{"formula": "CaGdAlO₄", "sg": "I4mm", "xc": "DFT (r2SCAN)", "electron density of states mass [m_e]": 0.86, "effective density of conduction states at 300 K [per cm³]": 2e+19, "distance to the next conduction band of its spin [eV]": 0.52, "hole mass [m_e]": 1.3, "hole density of states mass [m_e]": 3.3, "effective density of valence states at 300 K [per cm³]": 1.5e+20}
{"formula": "Zr2TiSe6", "sg": "C2/m", "xc": "HSE06 + spin-orbit coupling", "undoped conductivity over relaxation time (300 K) [×10¹⁸ per Ω m s]": 0.00035, "undoped conductivity over relaxation time (600 K) [×10¹⁸ per Ω m s]": 0.097, "undoped conductivity over relaxation time (900 K) [×10¹⁸ per Ω m s]": 0.83}
{"formula": "film of cubic VN (100) on hexagonal MgTe (101̄0)", "xc": "r²SCAN+rVV10", "shortest distance across [Å]": 2.13, "interface dipole [eV]": -1.19}
{"formula": "film of cubic PrH₂ (111) on rhombohedral Y₂C (0001)", "xc": "r²SCAN+rVV10", "work of separation [J/m²]": 1.22, "shortest distance across [Å]": 2.42, "contact potential [eV]": -1.29}
{"formula": "amorphous Zr₀.₅₅Al₀.₄₅OxNy (N/(N+O) = 0.1)", "xc": "r²SCAN+rVV10", "remark": "a learned potential made the glass", "density [g/cm³]": 4.705, "Young's modulus [GPa]": 150.381, "mean coordination of the cations": 5.609, "mean bond length [Å]": 2.020, "formation energy [eV/atom]": -3.249}
{"formula": "MgZnSeS", "sg": "P3m1", "case": "F(S) defect", "xc": "hybrid DFT (HSE06)", "transition level above valence band (+1/-1) [eV]": 2.63, "transition level below conduction band (+1/-1) [eV]": 0.23}
{"formula": "Mn₄OsPd₃", "sg": "I4mm", "xc": "DFT (r2SCAN)", "magnetic moment [μB per atom]": 0.00}
{"formula": "Sr₂RhHfO₆", "sg": "Fm3̄m", "xc": "DFT (r2SCAN)", "mean spins with what they induce (Rh) [μB]": 1}
{"formula": "SrCuSeF", "sg": "P4/nmm", "xc": "PET-OMAD-S (machine-learned potential)", "lowest optical phonon at the zone centre (negative if imaginary) [cm⁻¹]": 52.26}
{"formula": "UPt₂Al₃", "sg": "P6/mmm", "xc": "rMS-RPBEl", "remark": "not the ground state", "magnetic moment [μB per atom]": 0.34}
{"formula": "Sr₂RhTaO₆", "sg": "I4/m", "case": "electrons", "xc": "HSE06 + spin-orbit coupling", "Seebeck coefficient at 300 K (doping 1e+18 per cm³) [μV/K]": -550, "Seebeck coefficient at 300 K (doping 1e+19 per cm³) [μV/K]": -352, "Seebeck coefficient at 300 K (doping 1e+20 per cm³) [μV/K]": -157, "Seebeck coefficient at 300 K (doping 1e+21 per cm³) [μV/K]": -50}
{"formula": "CsDy₂Cl₇", "sg": "Pnma", "xc": "r²SCAN+rVV10", "density [g/cm³]": 4.13, "energy above competing phases [meV/atom]": -23}
{"formula": "CuMg(SO₄)₂", "sg": "P2₁/c", "xc": "DFT (r2SCAN)", "volume [Å³ per atom]": 11.6}
{"formula": "Cs₂ScInTe₄", "sg": "C2", "xc": "r²SCAN+D3(BJ)-ATM", "lowest optical phonon at the zone centre (negative if imaginary) [cm⁻¹]": 24.00, "mean electronic relative permittivity": 4.753, "long-wavelength refractive index (mean over directions)": 2.180}
{"formula": "CsNa₂Cu₃As₂", "sg": "R3̄m", "xc": "DFT (r2SCAN)", "volume [Å³ per atom]": 24.2}
{"formula": "LaY2MgO", "sg": "P4/mmm", "xc": "DFT (r2SCAN)", "absorption of a small sphere in water (400 to 700 nm) [μm²/μm³]": 23, "absorption of a small sphere in water (700 to 1350 nm) [μm²/μm³]": 6.4}
{"formula": "HoMoB₄", "sg": "Pbam", "case": "T/K = 300", "xc": "DFT (r2SCAN)", "lattice thermal conductivity (a) [W/(m K)]": 31, "lattice thermal conductivity (b) [W/(m K)]": 28, "lattice thermal conductivity (c) [W/(m K)]": 36}
{"formula": "antifluorite Li₂Se", "experiment": "volume 18.05 Å³/atom (diffraction)", "xc": "DFT (PBEsol)", "volume [Å³ per atom]": 17.5}
{"formula": "orthorhombic AgTaO₃", "xc": "hybrid DFT (HSE06)", "calculated band gap [eV]": 3.36}
{"formula": "Fe₃Ir₃Si₂", "sg": "R3m", "case": "193Ir Mössbauer spectrum", "xc": "DFT (r2SCAN)", "mean isomer shift against Ir metal [mm/s]": -0.33}
{"formula": "BaSrCuO₃", "sg": "C2/m", "xc": "DFT (r2SCAN)", "volume [Å³ per atom]": 15.7}
{"formula": "L12 ScAl3", "sg": "Pm-3m", "case": "dilute Pd solute", "xc": "DFT (r2SCAN)", "remark": "it replaces Al; with a chemical potential of -0.33 eV for the replaced atom", "heat of solution from its element [eV]": -1.55}
{"formula": "monoclinic Cu₂GeS₃", "case": "(010) face", "xc": "DFT (r2SCAN)", "surface energy [J/m²]": 0.48}
{"formula": "Sr2CoReO6", "sg": "R-3", "xc": "r²SCAN+U", "magnetisation [T]": 0.19, "spin polarisation at Fermi level [%]": -100}